Simulation summary

## RuNiKO$_4$ in P$\bar{1}$
PBE+U results
net magnetic moment: 0.0 μB/atom

## wurtzite aluminum nitride in P6$_3$mc, -0.75% axial strain in the [11$\bar{2}$0] direction
MEAM (force field) results
energy relative to the unstrained cell: 0.353 meV/atom
uniaxial stress, positive in tension: -1.477 GPa

## Ga$_2$NaH$_7$ in R$\bar{3}$c
r²SCAN results
density: 1.76 g/cm³
energy above competing phases: 54 meV/atom
cohesive energy: 2.36 eV/atom

## W$_2$MnO$_7$ in R$\bar{3}$
PBE results
density: 4.08 g/cm³
energy above competing phases: 34 meV/atom
cohesive energy: 6.27 eV/atom

## ZrSSe in P3m1, sheet, 1 layer
PBE+D3(BJ) results
cleavage energy: 0.4 J/m2

## zinc-blende SiGe in F-43m, at 0.5 GPa
mBJ results
mean electron effective mass: 0.29 m_e

## PbSrGeO$_4$ in P2$_1$2$_1$2$_1$
r²SCAN results
density: 6.54 g/cm³
energy above competing phases: -17 meV/atom
cohesive energy: 5.01 eV/atom

## tantalum diarsenide in I4/mmm
WC results
calculated band gap: 0.0 eV

## InAs–GaAs alloy (47% GaAs) doped with Zn to 10^16.1 cm⁻³, grown at 500 °C, anion share 0.2 and a hydrogen partial pressure of 10^−1 bar, with a post-growth anneal at 400 °C
r2SCAN results
log10 of the holes per cm³: 16.29
acceptor level: 0.0188 eV
log10 of the solubility per cm³: 19.55
supersaturation: -0.723 eV

## CsKFe2S4 in C2
r²SCAN results
net magnetic moment: 0.0 μB/atom

## bromine chloride in Cmcm
r2SCAN, of the electrons alone, at long wavelengths results
birefringence: 1.412
refractive index: 2.274

## potassium tetrabromopalladate in P4/mmm, at the lattice parameters of K$_2$PdCl$_4$
PBE0@PBE results
calculated smallest direct gap: 3.086 eV
experimental value: unstrained K2PdBr4 (P4/mmm): optical gap 1.82 eV (single crystal, 8 K, optical absorption)

## rock-salt PbSe in Fm-3m
LDA results
volume: 27 Å³/atom
experimental value: volume 28.67 Å³/atom (298 K, diffraction)

## CsTe in Immm
r²SCAN results
density: 3.65 g/cm³
energy above competing phases: 31 meV/atom
cohesive energy: 2.53 eV/atom

## NbHf$_2$CN$_2$ in P3m1
PBE results
density of states within about 0.2 eV of the Fermi level: 0.291 states/eV per atom

## Cs2K8U5O20 in P-1, no spin
r2SCAN+rVV10 results
formation energy: -2.9 eV/atom

## Ru$_2$Ni$_{21}$B$_6$ in Fm$\bar{3}$m
PBEsol results
volume: 10 Å³/atom

## zincblende gallium antimonide in F$\bar{4}$3m, at p = 4 GPa
WC results
calculated band gap: 0.4 eV
experimental value: GaSb (cubic, F-43m) at ambient pressure: band gap 0.72 eV (300 K)

## Al$_8$Te$_2$Se$_3$S$_3$ in Cm, two-dimensional (2D) nanosheet, 2-layer
PET-OMAD-S+D3(BJ) (machine-learned potential) results
cleavage energy: 0.4 J/m2

## magnesium zeolitic imidazolate framework with the CH$_3$ group in the 2-position and fluorine in the 4,5-positions
PBE-D4 results
stiffness under even strain: 3.72 GPa
static permittivity: 2.04
largest sphere that fits: 10.8 Å

## GaMn$_6$LuSi$_5$ in P4mm
r²SCAN results
volume: 14 Å³/atom

## LaCaNaSb$_2$ in P3m1
r²SCAN results
density: 4.38 g/cm³
energy above competing phases: 64 meV/atom
cohesive energy: 3.56 eV/atom

## TaNbB2 in P4/mmm
PET-OMAD-S (machine-learned potential) results
lowest optical phonon at the zone centre (negative if imaginary): 178.7 cm⁻¹

## Na2MnRuO4 in C2/m
r2SCAN+U results
density: 4.99 g/cm³
energy above competing phases: 28 meV/atom

## technetium trioxide in Pm$\bar{3}$m
r²SCAN results
volume: 13 Å³/atom

## FeAcSi in P4/nmm
r2SCAN+rVV10 results
net magnetic moment: 0.0 μB/atom

## AlB2-type zirconium diboride, +0.8% axial strain in the [11$\bar{2}$0] direction
r²SCAN results
calculated band gap: 0.0 eV

## SrMg2Sb2 in C2/m
PBEsol results
volume: 30 Å³/atom
experimental value: SrMg2Sb2 (P-3m1): volume 29.96 Å³/atom (diffraction)

## perovskite FeTiO3 in Pnma
r2SCAN+U results
volume: 10 Å³/atom
experimental value: FeTiO3 (R-3): volume 10.53 Å³/atom (diffraction)

## VKTeO$_6$ in C2
r²SCAN results
volume: 14 Å³/atom

## A-lanthanum(III) oxide, -1.2% axial strain in the [0001] direction
WC results
calculated smallest direct gap: 3.889 eV
experimental value: La2O3 (C-form, Ia-3): optical gap 5.6 eV (film, onset of strong absorption, UV absorption edge)

## perovskite barium zirconium sulfide, (100) surface plane, 14.2 Å thick layer
HSE06@PBE results
calculated smallest direct gap: 2.282 eV
experimental value: bulk BaZrS3 (Pnma): band gap 1.88 eV (powder, diffuse reflectance)